Simulation summary

[r²SCAN+rVV10] Ga2 Ge1 S4 [P2, monoclinic]: formation enthalpy = -0.59 eV per atom
[r²SCAN] zinc gallium sulfide ZnGa2S4 [P-42m, tetragonal]: formation enthalpy = -0.89 eV per atom
[PBE] SrYPt2 [Cmcm]: formation enthalpy = -0.96 eV per atom
[PBEsol] KPaF6 [Fm-3m]: formation enthalpy = -3.61 eV per atom
[LDA] Mg2Pd [Pnma]: formation enthalpy = -0.53 eV per atom
[r²SCAN+rVV10] intermetallic Re4Al11 [P-1, triclinic]: formation enthalpy = -0.35 eV per atom
[PBEsol] intermetallic NbRuRhCu [P4mm, tetragonal]: formation enthalpy = -0.20 eV per atom
[PBE] B2 Cu2 S3 Se1 [Pmn21, orthorhombic]: formation enthalpy = -0.23 eV per atom
[r²SCAN] F1 La2 N1 O2 [P-1, triclinic]: formation enthalpy = -3.19 eV per atom
[r²SCAN] LiErO2 [P21/c]: formation enthalpy = -3.23 eV per atom
[r²SCAN+rVV10] intermetallic KNa4In2 [Pmmn, orthorhombic]: formation enthalpy = -0.10 eV per atom
[r²SCAN] La3Sc [Pm-3m]: formation enthalpy = 0.05 eV per atom
[r²SCAN+U] strontium manganese oxide Sr4MnO5 [R-3m, rhombohedral]: formation enthalpy = -2.77 eV per atom
[LDA] intermetallic Sr2Bi [I4/mmm, tetragonal]: formation enthalpy = -0.84 eV per atom
[r²SCAN+rVV10] KAu4In4 [P42/nmc]: formation enthalpy = -0.30 eV per atom
[rev-vdW-DF2] lithium zinc nitride LiZnN [P63mc, hexagonal]: formation enthalpy = -0.28 eV per atom [experiment: LiZnN (F-43m): formation enthalpy = -137 kJ/mol (powder, high-temperature oxide melt drop solution calorimetry)]